DFT results

Formula  Space group  System  measured  Theory  Remark  Electrical resistivity at 300 K [μΩ cm]
TiWAl6  P4/mmm  -  -  r2SCAN meta-GGA  -  38
L12 YPt3  Pm-3m  -  -  GGA-PBEsol  -  14
Si-II  -  -  -  GGA-PBEsol  -  6
211 MAX phase Ti2AlC  -  -  resistivity 40 μΩ cm (ceramic)  r2SCAN meta-GGA  -  11
LuAuGe  P63mc  at 12 GPa  LuAuGe (P63mc) at ambient pressure: resistivity 90 μΩ cm (polycrystal, 300 K)  GGA-PBEsol  doubtful  51
PdPtZn2  P4/mmm  -  -  GGA-PBEsol  -  4
LiPt2  Fd-3m  -  -  GGA-PBEsol  -  16
RuRhAl2  P4/mmm  (1+1) SL  -  r2SCAN meta-GGA  -  5
infinite-layer CaCuO2  -  at 10 GPa  -  GGA-PBEsol  -  5
LaCu2  P6/mmm  uniaxial strain ε = +0.8% along [0001]  -  GGA-PBEsol  -  18
hcp Mg  P63/mmc  -  resistivity 4.46 μΩ cm (298 K, 99.80% pure)  GGA-PBEsol  doubtful  4
B2 YZn  -  uniaxial strain ε = -1.5% along [001]  unstrained YZn (β' (ordered beta-brass type), Pm-3m): resistivity 30 μΩ cm (single crystal, 298 K, approximate value)  r2SCAN meta-GGA  -  41
TaMoN2  P-6m2  -  -  GGA-PBEsol  doubtful  34
Pt2Al3  P-3m1  ε_biax = +1.5% in the (0001) plane  -  GGA-PBEsol  -  7
B2 IrAl  Pm-3m  -1.5% biaxial strain parallel to (001), zero out-of-plane strain  -  GGA-PBEsol  doubtful  4
V  Im-3m  at 12 GPa  V (Im-3m) at ambient pressure: resistivity 20.2 μΩ cm (300 K)  r2SCAN meta-GGA  doubtful  24